Mg2AgAu2 [C2/m] was studied in DFT-r2SCAN, where its absorption of a small sphere in water (400 to 700 nm) equals 23 μm²/μm³ and its absorption of a small sphere in water (700 to 1350 nm) equals 2.9 μm²/μm³.
Within DFT-r2SCAN, monoclinic BiBa2TlO6 [No. 12] is found to have an electron effective mass of 0.54 m_e.
Within HSE06+SOC, p-type carriers in monoclinic TeSeO [No. 11] is found to have a highest power factor over relaxation time (with a coefficient of at least 100 microvolt per K, 600 K) of 18 ×10¹⁰ W/(m K² s).
Na3Cd2TcO6 [C2/m] was studied in DFT-r2SCAN, where its calculated band gap equals 0.3 eV.
Within DFT-r2SCAN, LaMgIrSi2 [I-4m2] is found to have a mean Bader basin volume (La) of 21.0 Å³, a mean Bader basin volume (Mg) of 5.4 Å³, a mean Bader basin volume (Ir) of 26.3 Å³ and a mean Bader basin volume (Si) of 20.3 Å³.
Within DFT-r2SCAN, LaMg3In2 [C2/m] is found to have an interband ε2 (0.5 eV) of 80, an interband ε2 (0.75 eV) of 50, an interband ε2 (1 eV) of 40, an interband ε2 (1.25 eV) of 36, an interband ε2 (1.5 eV) of 38 and an interband ε2 (2 eV) of 28.
Within r²SCAN+SOC, rhombohedral SnCa3Sr3S8 [No. 166] is found to have a undoped conductivity over relaxation time (a, 900 K) of 0.00078 ×10¹⁸ per Ω m s and a undoped conductivity over relaxation time (c, 900 K) of 0.00071 ×10¹⁸ per Ω m s.
glassy Ge15Sb13Te72 was studied in r²SCAN+rVV10 (remark: a learned potential made the glass; this method failed its lab check; its conductivities tend to be low), where its Allen-Feldman thermal conductivity at 300 K equals 0.142 W/(m K) and its thermal diffusivity at 300 K equals 0.122 mm²/s.
tetragonal Au8Ni4Ba [No. 139] was studied in DFT-r2SCAN, where its mean Bader charge (Ba) equals 1.34 e, its mean Bader charge (Ni) equals 0.28 e and its mean Bader charge (Au) equals -0.31 e.
The S_i defect in orthorhombic MoWS4 [No. 35] (at the allowed chemical potentials that minimize its formation energy) was studied in r²SCAN+rVV10 with HSE06 band edges (remark: further charges may be stable), where its formation energy with Fermi level at valence band top (charge 0) equals 2.77 eV, its formation energy with Fermi level at valence band top (charge -1) equals 4.90 eV and its formation energy with Fermi level at valence band top (charge -2) equals 6.79 eV.
Within rev-vdW-DF2, Ru6Cd5P [Immm] (at 20 GPa) is found to have a magnetic moment of 0.0 μB/atom.
Within r²SCAN+rVV10, triclinic C10H6N4O5Zn [No. 2] is found to have an elastic constant (C45) of 15.7 GPa, an elastic constant (C46) of 1.8 GPa and an elastic constant (C56) of 4.0 GPa.
Within DFT-r2SCAN, monoclinic MoNbSi4 [No. 3] is found to have a shear modulus of 159 GPa, a Young's modulus of 377 GPa, a Poisson ratio of 0.19, a density of 5.99 g/cm³, a hydrostatic bulk modulus of 199 GPa and a universal anisotropy index of 0.03.
tetragonal Zr3Te [No. 82] (calculated at 600 K) was studied in DFT-r2SCAN (remark: metallic, and in good metals electrons carry most of the heat; the lattice part leaves out scattering by electrons, so may be too high), where its lattice thermal conductivity (a) equals 1.4 W/(m K), its lattice thermal conductivity (b) equals 1.4 W/(m K) and its lattice thermal conductivity (c) equals 2.2 W/(m K).
trigonal BiMnKCl6 [No. 149] (ferromagnetic (10-11) planes stacked antiferromagnetically) was studied in HSEsol, where its calculated band gap equals 4.6 eV.
Within DFT-r2SCAN, tetragonal Zn3TaHf4 [No. 123] is found to have a sizes of spin moments (with spin-orbit coupling, Ta) of 0.23 μB.
Within DFT (LDA), tetragonal Zn4SeTe3 [No. 123] is found to have a lowest optical phonon at the zone centre (negative if imaginary) of -73.01 cm⁻¹.
orthorhombic AgLaBaS3 [No. 62] was studied in r²SCAN+rVV10, where its shear modulus equals 25.7 GPa, its Young's modulus equals 65.6 GPa, its Poisson ratio equals 0.28, its density equals 5.12 g/cm³, its hydrostatic bulk modulus equals 48.5 GPa and its universal anisotropy index equals 0.59.
Within DFT-HSE06, wurtz-stannite GaCd2AgS4(010) (top layer S, then Ag, from the bulk band edges) is found to have a surface electron affinity of 4.6 eV.
Within DFT-r2SCAN, Sr2AuZn4Ge3 [P-4m2] is found to have a states at Fermi level with spin-orbit coupling of 0.28 per eV per atom.
Within DFT-r2SCAN, orthorhombic Al2PtPd2 [No. 36] is found to have a mean Bader charge (Pd) of -1.11 e, a mean Bader charge (Pt) of -1.75 e and a mean Bader charge (Al) of 1.99 e.
Within DFT-r2SCAN, MgPdAgZn [F-43m] is found to have a plasma frequency of 8.65 eV, a rms Fermi velocity of 12.1 ×10⁵ m/s and a resistivity times mean free path of 8.05 ×10⁻¹⁶ Ω m².
trigonal Al2ScSi2 [No. 164] was studied in DFT-PBEsol, where its bulk modulus equals 86 GPa.
Within DFT-r2SCAN, tetragonal In4Ti5 [No. 139] is found to have a largest spin moment within a sphere of 0.65 μB.
Within r²SCAN+rVV10, orthorhombic CuLaCaTe2Se [No. 63] is found to have a volume of 28 Å³/atom.
trigonal EuCa3N2I2 [No. 156] was studied in DFT-r2SCAN, where its calculated least direct gap equals 0.34 eV and its calculated band gap with spin-orbit coupling equals 0.15 eV.
Within DFT-r2SCAN, a dilute Ga impurity in hexagonal niobium disilicide (remark: it replaces Si) is found to have a heat of solution at saturation of 0.20 eV and a change of volume of 2.8 Å³ per solute atom.
Within DFT-PBEsol, orthorhombic CZTS (Cu2ZnSnS4) [No. 26] is found to have a volume of 20 Å³/atom. In the lab, Cu2ZnSnS4 (I-4) shows a volume of 20.02 Å³/atom (293 K, diffraction).
Within DFT-r2SCAN, monoclinic GdKGe2O6 [No. 15] is found to have a mean Bader charge (K) of 0.86 e, a mean Bader charge (Gd) of 2.21 e, a mean Bader charge (Ge) of 2.48 e and a mean Bader charge (O) of -1.34 e.
Hf vacancy in Hf2TeS6 [C2/m] (in the growth that favours it most) was studied in r²SCAN+rVV10 with HSE06 band edges, where its formation energy with Fermi level in mid gap equals 1.33 eV.
tetragonal SnSc2 [No. 129] was studied in DFT-PBEsol, where its formation energy equals -0.6 eV/atom.
trigonal VMg2Br6 [No. 162] was studied in r²SCAN+U+rVV10, where its formation energy equals -1.5 eV/atom.